{"compound": "C9H11ClN2O", "space_group": "P-1", "system": "at 1.5 GPa", "expt.": "C9H11ClN2O (P-1) at ambient pressure: volume = 10.41 Å³/atom (293 K, diffraction)", "method": "rVV10", "volume [Å³/atom]": 9}
{"compound": "AuLaPt₄", "space_group": "F4̄3m", "method": "r2SCAN", "volume [Å³/atom]": 19}
{"compound": "AgCa₂Ga", "space_group": "Amm2", "method": "r2SCAN", "volume [Å³/atom]": 26}
{"compound": "AgCo₈Fe", "space_group": "P2/m", "system": "m/n superlattice, m = 1, n = 1", "method": "EAM (force field)", "volume [Å³/atom]": 12}
{"compound": "Ti8Rh", "space_group": "I4/mmm", "system": "at 12 GPa", "method": "r2SCAN", "volume [Å³/atom]": 15}
{"compound": "AuCuIn₂Ni₂", "space_group": "P6̄m2", "method": "r2SCAN+rVV10", "volume [Å³/atom]": 15}
{"compound": "CdTe (cadmium telluride)", "space_group": "Cm", "expt.": "CdTe (F-43m): volume = 34.01 Å³/atom (diffraction)", "method": "bond-order (force field)", "volume [Å³/atom]": 34}
{"compound": "HfNb₇Ta", "space_group": "Cm", "method": "r2SCAN", "volume [Å³/atom]": 18}
{"compound": "CoPtSn₈", "space_group": "C222", "method": "PET-OMat-S (machine-learned potential)", "volume [Å³/atom]": 24}
{"compound": "Ge₂O₅Sn", "space_group": "P2₁/c", "method": "r2SCAN+rVV10", "volume [Å³/atom]": 11}
{"compound": "Ca₃NbO₆", "space_group": "R3̄", "method": "r2SCAN", "volume [Å³/atom]": 14}
{"compound": "Cr₂MnTe₆V", "space_group": "I4₁/amd", "method": "r2SCAN", "volume [Å³/atom]": 28}